[r²SCAN] SnLuLa2 (P4/mmm): formation energy per atom = -0.5 eV atom⁻¹
[HSE06+D3] ZnTi2 (R-3m), no spin: formation energy per atom = 0.0 eV atom⁻¹
[r²SCAN] hübnerite (WMnO4): formation energy per atom = -2.3 eV atom⁻¹ [experiment: formation enthalpy = -1305 kJ/mol (powder, 298.15 K)]
[r²SCAN] CoAs2 (Fdd2): formation energy per atom = -0.3 eV atom⁻¹ [experiment: CoAs2 (marcasite, Pnnm): formation enthalpy = -22 kcal/mol, or -0.318 eV/atom (298 K)]
[r²SCAN] Ga4SrBa (P6/mmm): formation energy per atom = -0.6 eV atom⁻¹
[r²SCAN] CdNa2SbS4 (P2): formation energy per atom = -0.8 eV atom⁻¹
[r²SCAN] Al4Cr2Sc (I4/mmm), no spin: formation energy per atom = -0.2 eV atom⁻¹
[r²SCAN] Na2SiS3 (Cmc2_1): formation energy per atom = -1.2 eV atom⁻¹